Calculated properties

C₁₃H₁₉AlCl₂N₂ [C2/c] was studied in r2SCAN+rVV10, where its [101]-direction electron mass equals 9.5 m₀ and its electron effective mass along the b axis equals 20 m₀.

β-mercury sulfide [F-43m] was studied in rev-vdW-DF2 (remark: without LO-TO splitting), where its maximum zone-center phonon frequency (no LO-TO splitting) equals 163 cm⁻¹. In the lab, HgS (F-43m) shows a highest zone-centre phonon of 177 cm⁻¹ (film, optical spectra).

Cu₂CdO₄ [I4₁/a] was studied in r2SCAN, where its electron effective mass m* equals 1.65 m₀.

Within r2SCAN+rVV10 with HSE06 band edges, magnesium on the copper site in Cu₂ZnGeTe₃S [Cm] (in the growth that favours it most) is found to have a charge-state +1 formation energy (E_F at the VB maximum) of 0.68 eV and a charge-state 0 formation energy (E_F at the VB maximum) of 1.15 eV.

CaZnGe₂O₆ [C2/c] was studied in r2SCAN, where its E_hull equals 35 meV atom⁻¹, its cohesive energy equals 4.96 eV/atom and its crystal density equals 4.32 g cm⁻³.

Within r2SCAN, SrCu₄BiP₂ [P4/mmm] is found to have an interband ε_2 at 3 eV of 9.5 and an interband ε_2 at 5 eV of 7.4.

Within r2SCAN, ScMgPtAu [F-43m] is found to have an interband ε_2 at 3 eV of 6.2 and an interband ε_2 at 5 eV of 6.3.

Within r2SCAN, La₈Ge₅Se [I-4] is found to have a bulk modulus B of 54 GPa.